When AgCuHgGeSe4 in I-4, tetragonal is calculated with r²SCAN+rVV10, the calculated band-gap energy (incl. SOC) is 0.00 eV.

We ran r2SCAN meta-GGA on Ag3Bi2SnSe6 in C2/m, monoclinic and found that its calculated band-gap energy (incl. SOC) is 0.00 eV.

We ran r2SCAN meta-GGA on Ca2YbReO6 in P21/c and found that its calculated band-gap energy (incl. SOC) is 0.05 eV.

When TaWCo6 in P-6m2, hexagonal is calculated with r2SCAN meta-GGA, the calculated band-gap energy (incl. SOC) is 0.00 eV.

We ran r2SCAN meta-GGA on Sr2In2Sn in C2/m, monoclinic and found that its calculated band-gap energy (incl. SOC) is 0.00 eV.

We ran HSE06 hybrid DFT on AgGaTe2 in I-42d, tetragonal and found that its calculated fundamental gap including SOC is 1.07 eV. Experimentally, AgGaTe2 (I-42d) has a band gap of 1.32 eV.

We ran r2SCAN meta-GGA on LaPtSnSi in P21/m, monoclinic and found that its calculated band-gap energy (incl. SOC) is 0.00 eV.

We ran r2SCAN meta-GGA on TiTa3Ge2C2 in P3m1, trigonal and found that its calculated band-gap energy (incl. SOC) is 0.00 eV.

When CuTeSe4 in P2/c, monoclinic is calculated with HSE06 hybrid DFT, the calculated band-gap energy (incl. SOC) is 0.00 eV.

We ran r2SCAN meta-GGA on TaMnRuGa in F-43m, cubic and found that its calculated band-gap energy (incl. SOC) is 0.00 eV.

When MgAu6In in I4/mmm, tetragonal is calculated with r2SCAN meta-GGA, the calculated band-gap energy (incl. SOC) is 0.00 eV.

When a random alloy of Sc2S1.5Se1.5 in Fddd, orthorhombic is calculated with HSE06 hybrid DFT, the calculated band-gap energy (incl. SOC) is 1.55 eV, the calculated direct band gap is 1.67 eV, the calculated bowing parameter b of the energy gap is 0.29 eV and the optical bowing coefficient including spin–orbit interaction is 0.34 eV.

We ran r2SCAN meta-GGA on Ta3Ga in Cmcm and found that its calculated band-gap energy (incl. SOC) is 0.00 eV.

We ran r2SCAN meta-GGA on Pd4Pt2Sn in C2/m and found that its calculated band-gap energy (incl. SOC) is 0.00 eV.

When CoNi12Sb3 in P4/mmm is calculated with r2SCAN meta-GGA, the calculated band-gap energy (incl. SOC) is 0.00 eV.

We ran r²SCAN+rVV10 on AgHg2InS4 in Cm, monoclinic and found that its calculated band-gap energy (incl. SOC) is 0.00 eV.

We ran r2SCAN meta-GGA on La3RhAuO in P21/m, monoclinic and found that its calculated band-gap energy (incl. SOC) is 0.00 eV.

We ran r2SCAN meta-GGA on CaIr in P63/mmc, hexagonal and found that its calculated band-gap energy (incl. SOC) is 0.00 eV.

When TiCuSb in I4/mmm, tetragonal is calculated with r2SCAN meta-GGA, the calculated band-gap energy (incl. SOC) is 0.00 eV.

We ran r²SCAN+rVV10 on CaCuMnTe3 in P21/m, monoclinic and found that its calculated band-gap energy (incl. SOC) is 0.00 eV.

When Tl3NpTe4 in Cmmm, orthorhombic is calculated with r²SCAN+rVV10, the calculated band-gap energy (incl. SOC) is 0.00 eV.

We ran HSE06 hybrid DFT on CdZn7O8 in P3m1, trigonal and found that its calculated band-gap energy (incl. SOC) is 2.21 eV.

We ran r2SCAN meta-GGA on Ta4W5 in P-3m1, trigonal and found that its calculated band-gap energy (incl. SOC) is 0.00 eV.

When Y5PTe5 in C2/m is calculated with HSE06 hybrid DFT, the calculated band-gap energy (incl. SOC) is 0.00 eV.